SevenNet-l3i5 (machine-learned potential) gives Mg3GaN in Pm-3m a heat of formation of -0.41 eV per atom.
r2SCAN gives Fe6GeSi in P4/mmm, #123 a Fe 3d PDOS per atom integrated over occupied states of 6.8, a normalized first moment of the occupied Fe 3d projected density of states about E_F of -2.95 eV, a Ge 4s PDOS per atom integrated over occupied states of 1.5, a normalized first moment of the occupied Ge 4s projected density of states about E_F of -10.02 eV, a Ge 4p PDOS per atom integrated over occupied states of 3.3 and a normalized first moment of the occupied Ge 4p projected density of states about E_F of -4.63 eV.
PBE predicts that α-CdSO4 in Pmn21 has a lattice parameter a of 6.570 Å, a unit-cell parameter b of 4.871 Å and a c-axis lattice parameter of 4.899 Å. Measurements on it find a = 6.558, b = 4.698, c = 4.719 Å (diffraction, on the paper's own axes).
r2SCAN+rVV10 predicts that C5H6N2O4 in C2/c has an average volume per atom of 9.1 Å³/atom. Measurements on it find a volume of 9.96 Å³/atom (diffraction).
r2SCAN gives HfPdIn5 in P4/mmm a Fermi-level DOS including spin-orbit effects of 0.34 per eV per atom.
r2SCAN+rVV10 predicts that Cs6AuH3Br2 in C2/m has an electron band mass of 0.65 m_0.
PBEsol gives Hf3Si2 in P4/mbm, #127 an Allen–Dynes logarithmic average frequency of 17.4 meV, a London magnetic penetration depth of the defect-free crystal of 61 nm, a coherence length ξ of the defect-free superconductor of 1696 nm and an electron–phonon coupling constant times mean square phonon energy of 211 meV².
PBEsol predicts that Zn3TiRh4 in P4/mmm, #123 (constrained to the Al3TiRh4 lattice) has an average DOS within approximately ±0.2 eV of the Fermi level of 0.367 states/eV per atom.
r2SCAN gives Sr2Cu7Al12 in P-3, #147 an imaginary part of the interband dielectric function at 3 eV of 15 and an imaginary part of the interband dielectric function at 5 eV of 4.3.
r2SCAN+U+rVV10 gives Tl2FeSnCl6 in P-1, #2 a Tl 6s PDOS per atom integrated over occupied states of 2.0, a centre of gravity of the occupied Tl 6s states with respect to the top of the valence band of -3.90 eV, a Tl 6p PDOS per atom integrated over occupied states of 0.7, a Fe 3d PDOS per atom integrated over occupied states of 6.2, a centre of gravity of the occupied Fe 3d states with respect to the top of the valence band of -3.81 eV and a Sn 5s PDOS per atom integrated over occupied states of 1.9.
r2SCAN gives La2Au4GaSi3 in P-4m2 a size of the Ga NMR quadrupolar coupling C_Q of 29.1 MHz and a highest nuclear quadrupole resonance frequency of gallium of 14.5 MHz.
r2SCAN predicts that Y6RhSe3S2 in C2/m, #12 has a Fermi-level density of states of 0.40 per eV per atom.
r2SCAN+rVV10 gives monoclinic ZrSe3 (001)/columbite CaNb2O6 (010) a work of separation W_sep of 0.331 J/m^2, a smallest cross-interface atomic separation of 3.19 Å and an interfacial dipole of -0.327 eV.
r2SCAN gives Ag2AlBO4 in I-4, #82 a density of 6.07 g/cm³, a ΔE vs. competing phases of 71 meV per atom and an energy of cohesion of 5.22 eV per atom.
r2SCAN gives TiPd4Zn2In in P4/mmm, #123 an imaginary part of the interband dielectric function at 0.5 eV of 44, an imaginary part of the interband dielectric function at 0.75 eV of 32, an imaginary part of the interband dielectric function at 1 eV of 21, an imaginary part of the interband dielectric function at 1.25 eV of 20, an imaginary part of the interband dielectric function at 1.5 eV of 17 and an imaginary part of the interband dielectric function at 2 eV of 23.
r2SCAN+rVV10 gives a (1 1 6)-oriented Zn2GeP2Te surface in I-4m2, #119 a VBM depth below vacuum of 5.40 eV.